{"formula": "tetragonal calcium yttrium iron silicide (CaYFe4Si4)", "sg": "P4/mmm", "xc": "PBEsol", "average volume per atom [Å^3/atom]": 14.7}
{"formula": "orthorhombic scandium lanthanum silicide (ScLaSi2)", "sg": "Amm2", "xc": "r2SCAN", "average volume per atom [Å^3/atom]": 22.4}
{"formula": "rhombohedral Pb3MgSe2Te2", "sg": "R3m", "case": "+1% (10-10) biaxial strain", "xc": "LDA", "average volume per atom [Å^3/atom]": 28.5}
{"formula": "MnCr2HfS6", "sg": "R3", "xc": "r2SCAN", "average volume per atom [Å^3/atom]": 18.6}
{"formula": "tetragonal intermetallic MgNbZn6", "sg": "P4/mmm", "xc": "r2SCAN", "average volume per atom [Å^3/atom]": 15.2}
{"formula": "Hf2CoSn2", "sg": "C2/m", "xc": "r2SCAN", "average volume per atom [Å^3/atom]": 19.6}
{"formula": "La6Bi2Sb3Se", "sg": "C2/m", "xc": "r2SCAN+rVV10", "average volume per atom [Å^3/atom]": 34.2}
{"formula": "tetragonal intermetallic NiPtAuZn", "sg": "P4/mmm", "case": "2/2 SL", "xc": "PBEsol", "average volume per atom [Å^3/atom]": 13.8}
{"formula": "BaPtAgSn2", "sg": "P4/nmm", "xc": "r2SCAN", "average volume per atom [Å^3/atom]": 25.4}
{"formula": "tetragonal barium calcium gold germanide (Ba2CaAu4Ge3)", "sg": "P-4m2", "xc": "r2SCAN", "average volume per atom [Å^3/atom]": 24.3}
{"formula": "SnCdTeSe", "sg": "P4/mmm", "case": "at 3 GPa", "xc": "r2SCAN", "average volume per atom [Å^3/atom]": 26.3}
{"formula": "GaAlS3", "sg": "R3m", "xc": "r2SCAN+rVV10", "average volume per atom [Å^3/atom]": 19.6}
{"formula": "Tl3NdSb2Se6", "sg": "C2/m", "xc": "r2SCAN+rVV10", "average volume per atom [Å^3/atom]": 29.0}
{"formula": "GeSiTe3", "sg": "P-31m", "xc": "r2SCAN+rVV10", "average volume per atom [Å^3/atom]": 29.0}
{"formula": "trigonal indium telluride (In8Te)", "sg": "P-3m1", "xc": "r2SCAN+rVV10", "average volume per atom [Å^3/atom]": 27.8}
{"formula": "tetragonal Ce3O4Te", "sg": "P4/mmm", "xc": "r2SCAN+U", "average volume per atom [Å^3/atom]": 18.4}
{"formula": "orthorhombic intermetallic SrMg7Ag5", "sg": "Imm2", "xc": "r2SCAN", "average volume per atom [Å^3/atom]": 21.1}
{"formula": "rhombohedral sodium mercury phosphide (Na4HgP2)", "sg": "R-3m", "lab value": "volume = 26.32 Å³/atom (diffraction)", "xc": "r2SCAN+rVV10", "average volume per atom [Å^3/atom]": 25.7}
{"formula": "monoclinic lanthanum platinum germanide (La3Pt2Ge4)", "sg": "C2/m", "xc": "r2SCAN", "average volume per atom [Å^3/atom]": 23.3}
{"formula": "cubic Co", "sg": "Im-3m", "lab value": "Co (Fm-3m): volume = 11.13 Å³/atom (diffraction)", "xc": "r2SCAN-L", "average volume per atom [Å^3/atom]": 10.9}
{"formula": "orthorhombic barium strontium copper germanide (BaSrCu2Ge4)", "sg": "Amm2", "case": "1/1 SL", "xc": "PBEsol", "average volume per atom [Å^3/atom]": 21.1}
{"formula": "monoclinic C26H36N2O10Zn", "sg": "C2", "xc": "r2SCAN+rVV10", "average volume per atom [Å^3/atom]": 9.0}
{"formula": "orthorhombic intermetallic RuCu3Al8", "sg": "C222", "xc": "MACE-MPA-0 (machine-learned potential)", "average volume per atom [Å^3/atom]": 15.1}
{"formula": "triclinic Sc2SbS5", "sg": "P-1", "xc": "r2SCAN+rVV10", "average volume per atom [Å^3/atom]": 23.0}
{"formula": "trigonal intermetallic Ni3AuSn2", "sg": "P3m1", "xc": "MACE-MPA-0 (machine-learned potential)", "average volume per atom [Å^3/atom]": 17.0}
{"formula": "Ge3Sb4", "sg": "Fd-3m", "xc": "rev-vdW-DF2", "average volume per atom [Å^3/atom]": 29.2}
{"formula": "tetragonal Cu2PSe4F", "sg": "I4/mmm", "xc": "r2SCAN+rVV10", "average volume per atom [Å^3/atom]": 18.0}
{"formula": "monoclinic VTe2", "xc": "r2SCAN+rVV10", "average volume per atom [Å^3/atom]": 25.9}
{"formula": "orthorhombic magnesium lithium vanadium oxide (MgLiVO4)", "sg": "Cmcm", "lab value": "volume = 10.80 Å³/atom (293 K, diffraction)", "xc": "HSE06", "average volume per atom [Å^3/atom]": 10.7}
{"formula": "orthorhombic CdAlNO", "sg": "Pmc21", "xc": "PBEsol", "average volume per atom [Å^3/atom]": 12.8}
{"formula": "tetragonal Mg2SiO4", "sg": "I-42d", "lab value": "Mg2SiO4 (Pnma): volume = 10.31 Å³/atom (77 K, diffraction)", "xc": "SevenNet-l3i5 (machine-learned potential)", "average volume per atom [Å^3/atom]": 11.6}
{"formula": "Nb2Se8Br", "sg": "I422", "xc": "r2SCAN+rVV10", "average volume per atom [Å^3/atom]": 25.7}